DFT results

* CaIrIn5 (P4/mmm): r²SCAN shear modulus 35.6 GPa, E 91.0 GPa, ν 0.28, mass density 8.20 g/cc, hydrostatic bulk modulus 67.7 GPa, elastic anisotropy index Aᵁ 0.17
* Sr$_4$CuAuSb$_2$ (P4/mmm): optB88-vdW (remark: doubtful: the gap is so narrow that the bands may be inverted) hole effective mass (harmonic mean over directions) 0.100 m0
* Sr2AgGa4Al3 (P-4m2): r²SCAN average Bader charge of Sr 1.35 e, average Bader charge of Ag -0.58 e, average Bader charge of Ga -1.19 e, average Bader charge of Al 0.88 e
* La$_3$ScSb$_4$ (P2/c): r2SCAN+rVV10 scandium electric field gradient (V$_{zz}$) 0.03 ×10²¹ V/m²
* Ga$_4$SnO$_7$ (Pmn2$_1$), V$_\text{O}$, 4b (0.14 0.18 0.65), allowed μ$_i$ giving the lowest defect E$_{form}$: r2SCAN with HSE06 band edges (remark: further charges may be stable) formation energy ΔE$_f$ with the Fermi level at the center of the bandgap 0.45 eV
* Dy$_5$Si$_3$C (P6$_3$/mcm): r²SCAN mean interband ε″ (800–2500 nm) 22
* Ni$_{14}$CuAl (Amm2): r²SCAN plasma frequency 5.03 eV, √⟨v_F²⟩ 3.14 ×10⁵ m/s, λ × ρ$_0$ 8.17 ×10⁻¹⁶ Ω m², minimum plasma energy ħω_p 4.63 eV, max. plasma freq. 5.35 eV, ρλ along the most favorable axis 6.63 ×10⁻¹⁶ Ω m²
* Cd$_2$SnSiAs$_4$ (I-42m): r2SCAN + spin-orbit coupling (remark: The undoped crystal's own electrons and holes change the coefficient by 10 μV/K or more up to 10¹⁹ per cm³ at 300 K, up to 10²⁰ at 600 K and up to 10²⁰ at 900 K, and the second set's often at heavier doping and lower temperature too. Those values, of which some even have their sign reversed, hang on the gap, and on giving electrons and holes the same relaxation time. r2SCAN usually makes a gap too narrow) intrinsic a-axis conductivity per unit relaxation time (σ$_a$/τ) at room temperature 1.4 ×10¹⁸ per Ω m s, intrinsic a-axis conductivity per unit relaxation time (σ$_a$/τ) at T = 600 K 5.3 ×10¹⁸ per Ω m s, intrinsic a-axis conductivity per unit relaxation time (σ$_a$/τ) at T = 900 K 11 ×10¹⁸ per Ω m s, σ$_{cc}$/τ at zero doping and T = 300 K 0.82 ×10¹⁸ per Ω m s, σ$_{cc}$/τ at zero doping and T = 600 K 2.8 ×10¹⁸ per Ω m s, σ$_{cc}$/τ at zero doping and T = 900 K 5.3 ×10¹⁸ per Ω m s
* K$_2$AgAsBr$_6$ (R-3): r2SCAN+rVV10 arsenic electric field gradient (V$_{zz}$) -0.22 ×10²¹ V/m², asymmetry parameter of the electric field gradient at As 0.00, As NQCC (absolute value) 1.65 MHz, highest pure quadrupole resonance frequency of arsenic 0.825 MHz, bromine electric field gradient (V$_{zz}$) 34.3 ×10²¹ V/m², asymmetry parameter of the electric field gradient at Br 0.03
* AlB (R3m): HSE06 calculated E$_{gap}$ 0.00 eV
* Ag2MgInF7 (Imma), neutral In vacancy, In-rich: r²SCAN defect formation enthalpy ΔH$_f$ 8.39 eV
* Ag$_2$SbTeSe$_2$ (Cmc2$_1$): r2SCAN+rVV10 average Bader charge of Ag 0.29 e, average Bader charge of Sb 0.80 e, average Bader charge of Te -0.28 e, average Bader charge of Se -0.56 e
* AuSeO$_3$ (P-1), conduction electrons: r2SCAN + spin-orbit coupling (remark: The undoped crystal's own electrons and holes change the coefficient by 10 μV/K or more up to 10¹⁸ per cm³ at 900 K, and the second set's often at heavier doping and lower temperature too. Those values hang on the gap, and on giving electrons and holes the same relaxation time. r2SCAN usually makes a gap too narrow. HSE06 gives these bands a gap of 2.17 eV) S at carrier concentration 1e+18 cm⁻³ and T = 900 K -505 uV/K, S at carrier concentration 1e+19 cm⁻³ and T = 900 K -586 uV/K, S at carrier concentration 1e+20 cm⁻³ and T = 900 K -393 uV/K, S at carrier concentration 1e+21 cm⁻³ and T = 900 K -194 uV/K
* AuCu$_2$Zn (F222): HSE06 N(E) within ~0.4 eV of E$_F$ 0.236 states/eV per atom
* sodium triniobate (NaNb$_3$O$_8$) (Ibam): r²SCAN bulk elastic modulus 188 GPa
* Ni2Pd4Au3In3 (P3m1), on the lattice of Ni2Pd4Cu3In3: vdW-DF-C09 N(E) within ~0.4 eV of E$_F$ 0.531 states/eV per atom
* hexagonal zinc telluride (P6$_3$mc): r²SCAN lattice thermal conductivity (κ$_{xx}$ + κ$_{yy}$ + κ$_{zz}$)/3 at room temperature 15.78 W m-1 K-1, phonon thermal conductivity κ$_{ph}$ in the plane normal to c at room temperature 15.96 W m-1 K-1, lattice thermal conductivity κ$_L$ along c at room temperature 15.42 W m-1 K-1, average lattice thermal conductivity of the isotopically pure crystal at room temperature 16.35 W m-1 K-1 [observed: ZnTe (F-43m): thermal conductivity = 13.21 W/(m K) (295 K, photopyroelectric diffusivity and effusivity), thermal conductivity = 18 W/(m K) (300 K); ZnTe (cubic, F-43m): thermal conductivity = 0.18 W/(cm K) (300 K)]
* Zr$_2$GaC (R-3m): r²SCAN (1/ρ)(dρ/dT) at room temperature 0.38 % per K, electrical resistivity at 77 K 3.7 μΩ-cm, 8 nm wire resistivity at room temperature along the best of three axes 30 μΩ-cm, current-weighted electron mean free path at room temperature 7.9 nm, Drude lifetime τ$_D$ at room temperature 12 fs, κ$_e$ (Wiedemann–Franz, 300 K) 32 W m-1 K-1
* CsKAgI3 (P21/m): r2SCAN+rVV10 K NQCC (absolute value) 0.419 MHz, highest pure quadrupole resonance frequency of potassium 0.224 MHz, silver electric field gradient (V$_{zz}$) -1.68 ×10²¹ V/m², asymmetry parameter of the electric field gradient at Ag 0.67
* Rb2As3 (Fmmm): r2SCAN+rVV10 ΔH$_f$ -0.54 eV per atom
* CoGa3 (Pnma): r²SCAN real part of the dielectric function at 633 nm 9.7, ε$_2$ at 633 nm 22
* a-Al$_{50}$N$_{50}$ (at.%), Ni$_\text{Al}$: HSE06 (remark: this method missed its lab check in oxides; a learned potential made the glass; often inside a band) σ of the vertical level E − E$_V$ over sites, q = -1 → -2 0.55 eV
* Sc2Hf2N3 (C2/m): r²SCAN scandium electric field gradient (V$_{zz}$) 0.68 ×10²¹ V/m², asymmetry parameter of the electric field gradient at Sc 0.67, Sc NQCC (absolute value) 3.64 MHz, highest pure quadrupole resonance frequency of scandium 0.743 MHz, hafnium electric field gradient (V$_{zz}$) -17.0 ×10²¹ V/m², asymmetry parameter of the electric field gradient at Hf 0.01
* TiPd$_8$Zn$_2$ (Immm): r²SCAN Zn NQCC (absolute value) 2.79 MHz, highest pure quadrupole resonance frequency of zinc 0.831 MHz
* Hf$_3$GeN (Cmcm): r²SCAN lattice constant a 3.422 Å, b-axis lattice constant 11.03 Å, c lattice constant 8.490 Å, mass density 12.89 g/cc, ⟨d$_{NN}$⟩ 2.338 Å, average nearest-neighbor distance around Ge (CN = 8) 2.768 Å
* CsSmS$_2$ (R-3m), hole transport: r2SCAN + spin-orbit coupling S at carrier concentration 1e+18 cm⁻³ and T = 300 K 528 uV/K, S at carrier concentration 1e+19 cm⁻³ and T = 300 K 334 uV/K, S at carrier concentration 1e+20 cm⁻³ and T = 300 K 170 uV/K, S at carrier concentration 1e+21 cm⁻³ and T = 300 K 82 uV/K
* BaAg$_2$O$_2$ (I4$_1$/amd): r²SCAN shear modulus 21.2 GPa, E 57.4 GPa, ν 0.36, mass density 6.90 g/cc, hydrostatic bulk modulus 59.2 GPa, elastic anisotropy index Aᵁ 0.86
* BiCrSnO$_6$ (P4$_2$nm): r2SCAN+U (remark: without LO-TO splitting) ω$_{max}$(Γ) 725 1/cm
* Ni$_2$IrZn$_8$ (C2/m): r²SCAN reflectance (λ = 450 nm) 49 %, reflectance (λ = 550 nm) 50 %, reflectance (λ = 633 nm) 55 %, reflectance (λ = 650 nm) 56 %
* Ni$_3$CuAl$_4$ (P4/mmm): r²SCAN interband imaginary permittivity ε″ at 0.5 eV 43, interband imaginary permittivity ε″ at 0.75 eV 13, interband imaginary permittivity ε″ at 1 eV 8.5, interband imaginary permittivity ε″ at 1.25 eV 8.9, interband imaginary permittivity ε″ at 1.5 eV 7.5, interband imaginary permittivity ε″ at 2 eV 14
* V2O3(OH) (Pm): r2SCAN+U ΔH$_f$ -2.19 eV per atom
* SrHgI$_2$ (R-3m): r2SCAN+rVV10 average Bader charge of Sr 1.53 e, average Bader charge of Hg -0.02 e, average Bader charge of I -0.76 e